Calculated properties

orthorhombic CaCl2 (space group Pbca) by DFT-r2SCAN => atomic volume 25.1 Å3/atom [observed: CaCl2 (Pnnm): volume 28.09 Å³/atom (diffraction)]
orthorhombic KVO3 (space group Pbcm) by HSE06+D3 => atomic volume 15.2 Å3/atom [observed: volume 15.87 Å³/atom (diffraction)]
monoclinic ordered MgSnSe1.5Te0.5 (space group Cm), (100)-plane biaxial strain: -2% by DFT-r2SCAN => atomic volume 25.2 Å3/atom
GeSi4C (space group Imm2) by GFN1-xTB (tight binding) => atomic volume 18.6 Å3/atom
monoclinic SrYF5 (space group C2/c) by r2SCAN+rVV10 => atomic volume 13.4 Å3/atom
rhombohedral CsNa2LaI6 (space group R3) by WC => atomic volume 43.5 Å3/atom
monoclinic BaB2S4 (space group Cc) by DFT-r2SCAN => atomic volume 21.6 Å3/atom [observed: volume 20.99 Å³/atom (diffraction)]
orthorhombic TaSi2 (space group Cmcm) by PET-MAD-S 1.6 (machine-learned potential) => atomic volume 14.7 Å3/atom [observed: TaSi2 (P6422): volume 14.47 Å³/atom (diffraction)]
B19 WIr by r2SCAN+SOC => atomic volume 14.9 Å3/atom [observed: volume 14.78 Å³/atom (diffraction)]
trigonal Bi2Sn2Te5 (space group P-3m1) by r2SCAN+rVV10 => atomic volume 33.5 Å3/atom
orthorhombic In2Ga3P3Te2Se (space group Pmm2) by DFT-PBEsol => atomic volume 25.2 Å3/atom
cubic Ag3Ge (space group Pm-3m) by DFT-HSE06 => atomic volume 17.6 Å3/atom
cubic Pd2CuSn (space group Fm-3m), at 4 GPa by DFT-PBEsol => atomic volume 14.8 Å3/atom
rhombohedral Mn2O3 (space group R-3) by r2SCAN+U => atomic volume 10.0 Å3/atom [observed: volume 9.87 Å³/atom (diffraction)]
orthorhombic SrSnO3 (space group Cmcm) by rigid-ion Morse (force field) => atomic volume 13.3 Å3/atom [observed: SrSnO3 (Pnma): volume 13.13 Å³/atom (diffraction)]
tetragonal ordered MnRu2Si0.5Ge0.5 (space group P4/mmm) by DFT-PBEsol => atomic volume 12.8 Å3/atom